Computed values

## Cu2AsSe3 in Fdd2
r2SCAN meta-GGA results
formation energy: -0.13 eV per atom

## Ba5Te4I in Immm
r2SCAN+rVV10 results
resistivity times mean free path along worst axis: 63.9 ×10⁻¹⁶ Ω m²

## CuErBaSe3 in Cmcm
r2SCAN+rVV10 results
formation energy: -1.86 eV per atom

## Mg2Si2AsP3 in C2, (30-1) slab
r2SCAN meta-GGA results
surface energy: 0.86 J/m²

## MgIn2Se2S2 in R-3m
r2SCAN+rVV10 results
density: 4.43 g/cm³
energy above competing phases: 9 meV/atom
cohesive energy: 3.64 eV/atom

## Zr5Al2C3 in R-3m
r2SCAN meta-GGA results
superconducting temperature at other mu star (0.10): 0.29 K
superconducting temperature at other mu star (0.16): 0.00 K

## MoErO4Cl in C2/m, Er_Mo, optimal growth conditions for forming the defect
r2SCAN with HSE06 band edges results
formation energy with Fermi level at valence band top (charge +1): 5.93 eV
formation energy with Fermi level at valence band top (charge 0): 6.42 eV
formation energy with Fermi level at valence band top (charge -2): 10.24 eV
formation energy with Fermi level at valence band top (charge -3): 12.40 eV

## Pu2FeBaN4 in Cmcm
r2SCAN meta-GGA results
states at the Fermi level: 0.50 per eV per atom

## YAu3Si2 in C2/m
r2SCAN meta-GGA results
plasma frequency: 3.73 eV
rms Fermi velocity: 5.54 ×10⁵ m/s
resistivity times mean free path: 21.5 ×10⁻¹⁶ Ω m²
lowest plasma frequency: 2.98 eV
highest plasma frequency: 4.76 eV
resistivity times mean free path along best axis: 14.4 ×10⁻¹⁶ Ω m²

## Bi6ZnO15P2 in C2
r2SCAN meta-GGA results
mean Bader basin volume (Bi): 18.8 Å³
mean Bader basin volume (Zn): 10.7 Å³
mean Bader basin volume (P): 2.9 Å³
mean Bader basin volume (O): 14.3 Å³

## Ac2MgO4 in I4/mmm
DFT (PBEsol) results
lowest optical phonon at the zone centre (negative if imaginary): 61.63 cm⁻¹

## Pt2YbSi in Pnma
r2SCAN meta-GGA results
mean Bader charge (Yb): 1.56 e
mean Bader charge (Pt): -1.14 e
mean Bader charge (Si): 0.72 e

## chalcostibite copper antimony disulphide
HSE06 hybrid DFT results
theoretical band gap: 1.62 eV
measured: band gap 1.5 eV (approximate)

## NiMoB in P2_1/m
r2SCAN meta-GGA results
mean Bader charge (Mo): 0.91 e
mean Bader charge (Ni): -0.16 e
mean Bader charge (B): -0.74 e

## Ga2RhLa in P2_1/m
r2SCAN meta-GGA results
unscreened plasma energy of free electrons: 3.92 eV
least unscreened plasma energy over polarisations: 3.81 eV
lowest plasmon: 13.73 eV
plasmonic quality −ε1/ε2 at 633 nm: 0.01
sunlight absorbed by an opaque piece: 43 %
daylight through a 10 nm film: 24 %

## NiCuScY in F-43m
SevenNet-l3i5 (machine-learned potential) results
lowest optical phonon at the zone centre (negative if imaginary): 69.47 cm⁻¹

## Cr2Tb2C3 in C2/m
r2SCAN meta-GGA results
elastic constant (C11): 252 GPa
elastic constant (C12): 95.7 GPa
elastic constant (C13): 103 GPa
elastic constant (C22): 248 GPa
elastic constant (C23): 107 GPa
elastic constant (C33): 283 GPa

## ZnCu2GeSeS3 in Cm
HSE06 hybrid DFT results
theoretical band gap: 1.39 eV

## GeF2 (germanium(II) fluoride) in Pnma, (211) slab, a half layer of F termination above F, a half layer of Ge, a half layer of F and F, from the bulk band edges
r2SCAN+rVV10 results
surface ionization energy: 7.70 eV

## Hg2CdZnS4 in I-42m, neutral Hg vacancy, Hg-rich
r2SCAN meta-GGA results
change of net moment: 0.0 μB

## YPS in Pnma
r2SCAN meta-GGA results
nearest neighbours (P–P): 2.32 Å
nearest neighbours (Y–S): 2.77 Å

## α-manganous sulfide in Fm-3m
r2SCAN meta-GGA results
remark: without LO-TO splitting
highest zone-center phonon frequency: 177 cm⁻¹
measured: highest zone-centre phonon 185 cm⁻¹ (rock salt, infrared reflectance)

## TaNb2Au6Ga3 in Cmmm
r2SCAN meta-GGA results
lattice constant a: 4.206 Å
lattice constant b: 12.60 Å
lattice constant c: 7.741 Å
density: 14.23 g/cm³
mean distance to the nearest neighbour: 2.839 Å

## Ta2HfN4H2 in P-3m1
r2SCAN meta-GGA results
volume: 9.9 Å³ per atom

## ZnVFeO4 in Fd-3m, substitutionally disordered alloy
r2SCAN+U results
volume: 10.7 Å³ per atom

## ZrNi4In in F-43m
r2SCAN meta-GGA results
colour CIELAB (L*): 78
colour CIELAB (a*): -1
colour CIELAB (b*): -3
colour CIELAB (C*): 3

## BaCs3Ge2Cl9 in P-3m1
r2SCAN+rVV10 results
energy above hull: 68 meV/atom
cohesive energy: 3.55 eV/atom
density: 3.37 g/cm³

## AlCeK2Si4O12 in C2/c
r2SCAN+U results
electrons per atom (filled shells, Al 3p): 0.7
band centre from the valence band top (filled shells, Al 3p): -6.85 eV
electrons per atom (filled shells, Si 3p): 0.9
band centre from the valence band top (filled shells, Si 3p): -7.33 eV
electrons per atom (filled shells, O 2p): 5.1
band centre from the valence band top (filled shells, O 2p): -5.56 eV

## Cu3Au-type Pt3V, (110) slab, 2 Pt termination above VPt
r2SCAN meta-GGA results
work function: 5.02 eV

## Pb5ZrTi4O15 (PZT 20/80) in Cmm2
r2SCAN meta-GGA results
electronic permittivity: 5.92
ionic permittivity: 52.3
refractive index: 2.43
birefringence: 0.071
reflectance below the gap: 0.174
electronic polarisability: 49.6 Å³ per formula unit
measured: PbZr0.2Ti0.8O3 (alloy, P4mm): refractive index 2.607 (film, at 633 nm, prism coupling)

## Co2TaTiGe2 in P4mm
r2SCAN meta-GGA results
lowest optical phonon at the zone centre (negative if imaginary): 116.3 cm⁻¹

## SbSe2 in C2/m
rev-vdW-DF2 results
density: 5.70 g/cm³
energy above competing phases: 2 meV/atom